Simulation summary

- RuAgO4 in I4_1/a, #88: r²SCAN volume 12.9 Å³ per atom
- L12 Pt3Ti in Pm-3m, #221: PET-OMAD-S (machine-learned potential) volume 14.8 Å³ per atom [measured: volume 14.80 Å³/atom (diffraction)]
- MgCN2 in P6_3/mmc, #194: GGA-PBEsol volume 10.9 Å³ per atom
- ZnHg2MgTe4 in P-4m2, #115: LDA volume 31.4 Å³ per atom
- Ga4Ir3Ca in P4/mmm, #123: r²SCAN volume 17.9 Å³ per atom
- Sn4MnTi in P6_222, #180: r²SCAN volume 21.8 Å³ per atom
- MgCdS2 in R-3m: PET-OMAD-S (machine-learned potential) volume 23.7 Å³ per atom
- ordered Sn0.5Ge0.5O2 in Pmmm, #47, ε_[100] = +3%, uniaxial: MACE-MPA-0 (machine-learned potential) volume 11.3 Å³ per atom
- MgCu2O4 in I4_1/a, #88: r²SCAN volume 9.6 Å³ per atom
- LaAg in Pnma: r²SCAN volume 28.7 Å³ per atom [measured: LaAg (Pm-3m): volume 26.58 Å³/atom (diffraction)]
- Sr3SiO in Pnma, #62, ε_biax = +1.2% in the (001) plane: GGA-PBEsol volume 25.3 Å³ per atom [measured: unstrained Sr3SiO (Pnma): volume 25.54 Å³/atom (diffraction)]
- Al3GaAsP2Sb in Cm, #8: r²SCAN+D3(BJ) volume 22.8 Å³ per atom
- Cs2Te5 in C2/m, #12: HSE volume 43.8 Å³ per atom
- Zn2La2Cl in R-3m, #166: r²SCAN volume 24.6 Å³ per atom
- RuGa2 in Fddd: HSE volume 13.9 Å³ per atom
- Rh6NbMg5 in Cmmm, #65: r²SCAN volume 14.9 Å³ per atom
- GaBiO3 in R-3c, #167: MS0 volume 11.7 Å³ per atom
- cristobalite-like GeSe2 in I-42d, #122: WC volume 26.5 Å³ per atom
- BaCdOPo in P63mc: r²SCAN+rVV10 volume 29.0 Å³ per atom
- AlIn3As3Sb in R3m, #160: MS0 volume 28.7 Å³ per atom
- Zn3Mn2V4C3 in C2/c, #15: r²SCAN volume 11.7 Å³ per atom
- Nb2CBi2 in R-3m, #166: r²SCAN+rVV10 volume 20.8 Å³ per atom
- Ga2Y4O9 in P2_1/c, #14: r²SCAN volume 14.0 Å³ per atom
- AgZr2Hf in P4/mmm, #123, ε_biax = +2% in the (110) plane: PET-MAD-S 1.6 (machine-learned potential) volume 21.9 Å³ per atom